Calculated properties

VNb2CN2 in I4/mmm / r²SCAN+D3(BJ)+SOC / density of states within about 0.2 eV of the Fermi level 0.480 states/eV per atom
orthorhombic AuScY in #62 / PBEsol / mean linear thermal expansion at 300 K in the full quasi-harmonic approximation by PBEsol 11.2 10⁻⁶/K / share of the other modes' expansion at 300 K that stiffening modes cancel, by PBEsol 0.0 %
monoclinic MgSe2C2N2 in #12 / r²SCAN+rVV10 / formation energy -0.2 eV per atom
hexagonal Al5AuLu3 in #189 / r2SCAN / net magnetic moment 0.0 μB per atom
cubic potassium hexachloromanganate(IV) in #225 / r²SCAN+U fit to orders / magnon bandwidth by the fit to orders 3 meV / Curie-Weiss temperature by the fit to orders -22 K / magnon speed by the fit to orders 1.9 km/s / mean-field Néel temperature by the fit to orders 7 K [experiment: Curie-Weiss temperature -35 K (K2PtCl6 type, powder, magnetic susceptibility)]
L12 SnPt3, (001) biaxial strain, ε = -1% / r2SCAN / volume 16 Å³ per atom [experiment: unstrained SnPt3 (Pm-3m): volume 16.00 Å³/atom (diffraction)]
rhombohedral MnNi2GeO6 in #146 / PET-OMat, quasi-harmonic to first order (on a structure that the potential relaxed and DFT didn't) / mean linear thermal expansion at 300 K by a learned potential 7.6 10⁻⁶/K / mean linear thermal expansion from 300 to 1000 K by a learned potential 9.4 10⁻⁶/K / mean Grüneisen parameter at 300 K by a learned potential 1.23 / thermal expansion along a at 300 K by a learned potential 9.4 10⁻⁶/K / thermal expansion along b at 300 K by a learned potential 9.4 10⁻⁶/K / thermal expansion along c at 300 K by a learned potential 4.1 10⁻⁶/K
CdTe:Cu (N_Cu = 10^20.5 cm⁻³, T_growth = 900 °C, anion share = 0.9) / VASP (PBEsol with hybrid band edges) / log10 of the holes per cm³ 17.75 / acceptor level 0.143 eV / log10 of the solubility per cm³ 19.72 / supersaturation 0.131 eV
Ti3Al in P63/mmc, at 3 GPa / PET-OMAD-S (machine-learned potential) / bulk modulus 118 GPa [experiment: Ti3Al (P63/mmc) at ambient pressure: bulk modulus 113 GPa]
tetragonal ZnK3F5 in #123 / HSE06 / computed least direct gap 7.66 eV
tetragonal Rh2LaP2 in #129 / r2SCAN / formation energy -1.2 eV per atom
tetragonal CoLaGe in #109 / r2SCAN / largest atomic moment 1.58 μB / magnetisation 0.00 T / size of the spin polarisation at Fermi level 0.0 % / lead of parallel spins over the best other order -57 meV per magnetic atom
tetragonal AlB2P2As in #119 / PBE+D3(BJ) / hole mass (harmonic mean over directions) 0.291 m_e
orthorhombic Pb4MgRb2 in #36 / PBE / computed least direct gap 0.79 eV
BP:Be (N_Be = 10^18.2 cm⁻³, T_growth = 1100 °C, anion share = 0.45) / HSE (25% exact exchange, 33% in cubic BN) defect energies in mass action / log10 of the holes per cm³ 17.94 / log10 of the compensating charge per cm³ 12.38 / supersaturation -0.334 eV
AlNb2C MAX phase in #194, pressure: 4 GPa / PBEsol / density of states within about 0.2 eV of the Fermi level 0.383 states/eV per atom
orthorhombic AlAuSc in #62, spin polarisation off / r2SCAN / shear modulus 49 GPa / Young's modulus 129 GPa
TiZrC2 in I41/amd / PBEsol / lowest optical phonon at the zone centre (negative if imaginary) 228.3 cm⁻¹ / resistivity from phonons at 300 K (in the basal plane) 21.18 μΩ cm / resistivity from phonons at 300 K (along c) 18.00 μΩ cm / electron-phonon coupling constant λ 0.220 / electrons' mean free path at 300 K 16.46 nm
hexagonal SnHgEu in #186 / r²SCAN+rVV10 / largest atomic moment 6.87 μB / magnetisation 1.01 T / size of the spin polarisation at Fermi level 64 % / lead of parallel spins over the best other order 4 meV per magnetic atom
trigonal tetracobalt nitride in #164 / r2SCAN / largest atomic moment 1.99 μB / magnetisation 0.00 T / size of the spin polarisation at Fermi level 0.0 % / lead of parallel spins over the best other order -29 meV per magnetic atom [experiment: Co4N (Pm-3m): ordered moment 1.48 μB (film, for Co, 300 K, XMCD)]
tetragonal BiAsO3 in #76, temperature: 300 / Boltzmann equation in PET-MAD, on a structure that the potential relaxed and DFT didn't / mean lattice thermal conductivity at 300 K by the Boltzmann equation in a learned potential 1.32 W/(m K) / lattice thermal conductivity in its best direction at 300 K by the Boltzmann equation in a learned potential 1.33 W/(m K) / lattice thermal conductivity in its worst direction at 300 K by the Boltzmann equation in a learned potential 1.32 W/(m K) / ratio of the best direction's lattice thermal conductivity to the worst's at 300 K by the Boltzmann equation in a learned potential 1.00 / mean lattice thermal conductivity with one isotope of each element at 300 K by the Boltzmann equation in a learned potential 1.32 W/(m K) / mean width of the phonons, as a share of their frequency, at 300 K by the Boltzmann equation in a learned potential 4.7 %
trigonal WV2CN2 in #156 / PBE / density of states within about 0.2 eV of the Fermi level 0.249 states/eV per atom
cubic Rh2MnMg in #225 / r2SCAN / formation energy -0.5 eV per atom
brannerite-type zinc metavanadate / derived from perturbation theory for the dielectric response (r²SCAN) / largest principal refractive index 2.50 / largest principal Born charge of V 6.83 e